Calculated properties

At the HSE06 level, CsSm(SeO₃)₂ (C2/c, No. 15) (remark: 4f levels left out) shows a calculated electronic band gap of 5.45 eV.

At the r2SCAN+rVV10 level, C₁₅H₁₂ClN₃O₅ (P2₁, No. 4) shows a nitrogen 2p occupation number per atom of 2.8, an occupied N 2p band centre relative to the VBM of -6.86 eV, a chlorine 3p occupation number per atom of 5.1 and an occupied Cl 3p band centre relative to the VBM of -3.77 eV.

According to r2SCAN, the Mössbauer hyperfine parameters of 193Ir in Zr₃IrAl₃Si₂ (P6̄2m, No. 189) has an iridium isomer shift referenced to metallic iridium of 0.91 mm/s.

According to r2SCAN+rVV10, RhIn₆Sb₂ (P6̄2m, No. 189) has an imaginary dielectric function ε_2 (interband only) at 3 eV of 17 and an imaginary dielectric function ε_2 (interband only) at 5 eV of 4.7.

According to r2SCAN+rVV10, WMo₃Te₄S₄ (P6̄m2, No. 187) (absolute temperature 600 K) has a third-order anharmonic force in classically sampled thermal configurations as a percent of the harmonic force of 19, a percent of heat-carrying phonon scattering due to four-phonon processes of 8 and an off-diagonal contribution to lattice thermal conductivity in percent of 0.00.

According to r2SCAN+SOC, Ba₂HfS₄ (I4/mmm, No. 139) (remark: The undoped crystal's own electrons and holes change the coefficient by 10 μV/K or more up to 10¹⁸ per cm³ at 900 K, and the second set's often at heavier doping and lower temperature too. Those values hang on the gap, and on giving electrons and holes the same relaxation time. r2SCAN usually makes a gap too narrow. HSE06 gives these bands a gap of 1.62 eV) has a thermopower S (undoped, a direction, 600 K) of -864 uV/K, a thermopower S (undoped, a direction, 900 K) of -590 uV/K, an intrinsic c-axis thermopower at 600 K of 1246 uV/K and an intrinsic c-axis thermopower at 900 K of 928 uV/K.

According to r2SCAN, CsPt5SbTe2 (Cmmm) has a shear modulus μ of 17 GPa and a Young's modulus of elasticity of 45 GPa.

At the r2SCAN with HSE06 band edges level, N_O in lanthanum oxysulfate (C2/c, No. 15) (8f (0.09, 0.37, 0.79)) shows a (3+/2+) thermodynamic transition level above the valence band edge of 1.11 eV, a (3+/2+) thermodynamic transition level below the conduction band edge of 5.68 eV, a (0/−) thermodynamic transition level above the valence band edge of 1.88 eV and a (0/−) thermodynamic transition level below the conduction band edge of 4.91 eV.

According to HSE06, YbMnO3 (Pnma) has a calculated electronic band gap of 0.29 eV. Measurements on YbMnO3 (P63cm) find an optical gap of 1.35 eV (powder, absorption edge).

At the r2SCAN+rVV10 shifted to the HSE06 gap level, RbReO₂F₄ (P4̄2₁m, No. 113) shows a refractive index at 589 nm (E ⊥ c) of 1.63 and a refractive index at 589 nm for light polarized along c of 1.61.

At the HSE06 level, Al5NAs2Sb2 (R3m) shows an atomic volume of 22.7 Å3/atom.

At the r2SCAN+rVV10 level, Rb₂BaNpSe₄ (P2/m, No. 10) shows an atomic volume of 34.3 Å3/atom.

At the TPSS level, V_Ba (q = 0) in BaAgInP₂ (C2/m, No. 12) (relative to the pure elements, supercell of 30 atoms) (remark: doubtful: it includes the strain energy of another functional's geometry) shows an energy of formation of 3.79 eV.

According to r2SCAN, Ba₂Pt₆BSb (R3̄m, No. 166) has an imaginary dielectric function ε_2 (interband only) at 0.5 eV of 84, an imaginary dielectric function ε_2 (interband only) at 0.75 eV of 37, an imaginary dielectric function ε_2 (interband only) at 1 eV of 32, an imaginary dielectric function ε_2 (interband only) at 1.25 eV of 31, an imaginary dielectric function ε_2 (interband only) at 1.5 eV of 22 and an imaginary dielectric function ε_2 (interband only) at 2 eV of 18.

According to r2SCAN+rVV10 with HSE06 band edges, Ia-3 Sc2O3(110) on Ia-3 In2O3(110) has an E_v(Sc₂O₃) - E_v(In₂O₃) of -0.22 eV and an E_c(Sc₂O₃) - E_c(In₂O₃) of 2.87 eV.

According to HSE06 with spin-orbit coupling where it matters, at 300 K, NaCa₂Y₂AsS₄ (C2/m, No. 12) (carriers: holes) has a HSE06 hole DOS mass of 0.66 m₀.